Gold
Ionization energy: 9.23 eV

Mercury
Ionization energy: 10.44 eV

Thallium
Ionization energy: 6.11 eV

Lead
Ionization energy: 7.42 eV

Bismuth
Ionization energy: 7.29 eV

Polonium
Ionization energy: 8.42 eV